| Element | Ionization energy (eV) |
|---|---|
| actinium (Ac) | 5.38 |
| thorium (Th) | 6.31 |